compound; symmetry; system; method; volume [Å³ per atom]; experiment
body-centered cubic Mo; -; (110) in-plane biaxial strain of +0.8%; vdW-DF-cx; 15.6; unstrained Mo (Im-3m): volume = 15.59 Å³/atom (diffraction)
CaMg3O4; Pm-3m; -; DFT (r2SCAN); 10.7; -
Na2Ni3Se4; Fmmm; -; DFT (r2SCAN); 20.3; -
PrMg; Pm-3m; -; DFT (r2SCAN); 30.2; volume = 29.14 Å³/atom (diffraction)
B2 AgSc; Pm-3m; -; DFT (PBEsol); 19.3; volume = 19.86 Å³/atom (diffraction)
Co2Sb2Ta; P-3m1; -; DFT (r2SCAN); 21.1; -
MoSSe3Sn; Pm; -; r2SCAN+rVV10; 23.4; -
Sc3Ni2Au; P4/mmm; -; DFT (r2SCAN); 16.9; -
Br3ClI4Rb8; R-3m; -; r2SCAN+rVV10; 43.5; -
Hf4Li8Mn3O15; Cm; -; r2SCAN+U; 10.7; -
BrH2ISr2; P4mm; -; hybrid DFT (HSE06); 24.7; -
ordered BeTe0.25S0.75; Pm; -; HSE06+D3; 17.9; -
AuTaWTe5; Pm; -; r2SCAN+rVV10; 27.6; -
PdInSn; P4mm; at 4 GPa; DFT (PBEsol); 19.7; -
Al8MgSr3; R3m; -; DFT (r2SCAN); 22.4; -
Al3N2P; P31m; -; DFT (r2SCAN); 13.3; -
MgP4Pd5; P4/mbm; -; r2SCAN+rVV10; 15.6; -
Mo4NiRu; P3m1; -; SOGGA; 14.3; -
FePd4; I4/m; FM configuration; DFT (PBEsol); 14.1; -
Ca2SSn; R-3m; -; r2SCAN+rVV10; 26.8; -
GaVZn; P6_3/mmc; P = 1.5 GPa; OFR2; 13.7; -
Co8Ga; I4/mmm; -; DFT (r2SCAN); 11.1; -
AlKSe2; I-42d; -; LAK; 29.1; -
GeNi2Ru2Si3Sr2; C2; (001) in-plane biaxial strain of +1.5%; r2SCAN+rVV10; 17.9; -